First-principles data

monoclinic Sr<sub>6</sub>SeS<sub>5</sub> [C2/m], strontium self-interstitial, at the chemical potential limit most favorable to the defect; r2SCAN+rVV10 with HSE06 band edges (remark: further charges may be stable); E<sub>f</sub>(q = +2, E<sub>F</sub> = E<sub>VBM</sub>) -1.35 eV; E<sub>f</sub>(q = +1, E<sub>F</sub> = E<sub>VBM</sub>) 1.73 eV
monoclinic C<sub>8</sub>H<sub>8</sub>N<sub>2</sub>S<sub>2</sub> [P2<sub>1</sub>/c]; r2SCAN+rVV10; effective hole mass parallel to a 2.0 m0; effective mass of holes along c* 13 m0; hole effective mass along [010] 28 m0
half-Heusler FeZrTe; r2SCAN; average volume of iron atoms by Bader partitioning 14.7 Å3; average volume of zirconium atoms by Bader partitioning 14.8 Å3; average volume of tellurium atoms by Bader partitioning 26.1 Å3
Zr3AlC2 MAX phase [P63/mmc], electrons; HSE06+SOC; S at carrier concentration 1e+21 cm⁻³ and T = 900 K 12 μV K⁻¹
monoclinic ordered Na<sub>0.2</sub>K<sub>0.4</sub>Rb<sub>0.4</sub>F [C2/m]; rMS-RPBEl (remark: doubtful: it includes the strain energy of another functional's geometry); E<sub>form</sub> -2.5 eV/atom
tetragonal Cu<sub>4</sub>Mg<sub>7</sub>GaAl<sub>4</sub>Se<sub>16</sub> [P-4]; r2SCAN; net magnetic moment μ 0.0 μ_B/atom
LiIrSn4 [I4/mcm]; r2SCAN+SOC (remark: The undoped crystal's own electrons and holes change the coefficient by 10 μV/K or more up to 10²¹ per cm³ at 300 K, up to 10²¹ at 600 K and up to 10²¹ at 900 K, and the second set's often at heavier doping and lower temperature too. Those values, of which some even have their sign reversed, hang on the overlap, and on giving electrons and holes the same relaxation time. HSE06 gives these bands no gap); undoped a-axis Seebeck coefficient at room temperature -11 μV K⁻¹; undoped a-axis Seebeck coefficient at 600 K -18 μV K⁻¹; undoped a-axis Seebeck coefficient at 900 K -22 μV K⁻¹; undoped c-axis Seebeck coefficient at room temperature -26 μV K⁻¹; undoped c-axis Seebeck coefficient at 600 K -19 μV K⁻¹; undoped c-axis Seebeck coefficient at 900 K -10 μV K⁻¹
Bi2Ga4O9 [Pbam]; GW (G0W0 from r2SCAN); calculated lowest direct bandgap 4.83 eV; spectral weight of the quasiparticle peak at the VBM 0.78; QP renormalization factor Z<sub>CBM</sub> 0.83; calculated band gap in the presence of spin-orbit coupling 4.66 eV; calculated direct gap E<sub>g</sub>,dir with spin-orbit coupling included 4.68 eV [experiment: band gap = 2.75 eV (powder)]
trigonal Cd<sub>2</sub>Zn<sub>4</sub>S<sub>3</sub>Se<sub>3</sub> [P3m1], -0.5% biaxial strain parallel to (10-10); r2SCAN; calculated direct band gap 1.204 eV
monoclinic KNdSiS<sub>4</sub> [P2<sub>1</sub>], at T = 600 K; r2SCAN+rVV10; wavenumber below which vibrational modes carry 50% of the heat current 32 cm⁻¹; wavenumber below which vibrational modes carry 90% of the heat current 180 cm⁻¹
tetragonal scandium monosilicate [I4<sub>1</sub>/amd], at T = 600 K; r2SCAN; a-axis lattice thermal conductivity of a single 100 nm grain 5.3 W/(m K); phonon thermal conductivity in the b direction inside one 100 nm grain 5.3 W/(m K); κ<sub>L</sub> ∥ c (within one 100 nm grain) 2.5 W/(m K)
Cd6ZnSe3Te4 [R3m]; PBEsol; lowest optical-branch frequency at the BZ center (negative for an imaginary mode) 16.92 cm⁻¹
rhombohedral Fe-Pd-Au compound FePd<sub>2</sub>Au [R-3m]; LDA; mean density of states in a window of roughly ±0.2 eV centred on E<sub>F</sub> 0.636 states/eV per atom; Fermi-surface average of v<sub>F</sub> 4.992 10⁵ m/s; spin polarisation in the vicinity of the Fermi level -54.02 %; maximum atom-resolved spin moment 2.932 Bohr magnetons
orthorhombic ScRuB<sub>4</sub> (scandium ruthenium boride) [Pbam]; r2SCAN; unscreened Drude ħω_p 3.03 eV; lowest unscreened intraband plasma energy over electric-field directions 2.85 eV; position of the lowest plasmon resonance 22.42 eV; solar-weighted absorptance of an optically thick sample 51 %; visible light transmittance of a 10 nm film 25 %; hyperbolic bandwidth 0.00 eV
orthorhombic ordered PbSe<sub>0.5</sub>S<sub>0.25</sub>Te<sub>0.25</sub> [Cmmm]; optB88-vdW (remark: doubtful); hole effective mass (harmonic mean over directions) 0.127 m0
orthorhombic Ti<sub>5</sub>C<sub>2</sub>N<sub>3</sub> [Immm]; SevenNet-0 (machine-learned potential); volume per atom 10 A^3/atom
orthorhombic Y<sub>2</sub>TiSnO<sub>7</sub> (yttrium titanium tin oxide) [Imma]; HSE06; calculated lowest direct bandgap 4.84 eV
rhombohedral Sb [R-3m], dilute Si solute; r2SCAN+rVV10 (remark: it replaces Sb); solution energy referenced to the solute's elemental chemical potential 0.69 eV; enthalpy of solution at saturation 0.69 eV; volume change ΔV -14.6 Å³ per solute atom
SbSO3F [P21/m]; r2SCAN; lowest optical-branch frequency at the BZ center (negative for an imaginary mode) -33.63 cm⁻¹
CBr2Se4 [Pna21]; rVV10; calculated VBM–CBM gap 1.0 eV
monoclinic Y-Pt-In compound YPt<sub>2</sub>In [P2<sub>1</sub>/m], (100)-oriented surface, 10.5 Å slab; WC (remark: doubtful: it includes the strain energy of another functional's geometry); surface energy σ 1.1 J/m2
Mn15Si26 [I-42d]; optB86b-vdW; volume per atom 12 A^3/atom [experiment: volume = 12.18 Å³/atom (diffraction)]
monoclinic SrCa<sub>2</sub>YSe<sub>4</sub> (strontium calcium yttrium selenide) [P2/m], neutral strontium antisite on the calcium site (site 2 of 2), 32 atoms per supercell; AM05; mean density of states in a window of roughly ±0.4 eV centred on E<sub>F</sub> 0.275 states/eV per atom
monoclinic SnZrS<sub>3</sub>Se [Cm]; r2SCAN+D3(BJ); lowest optical-branch frequency at the BZ center (negative for an imaginary mode) 48.72 cm⁻¹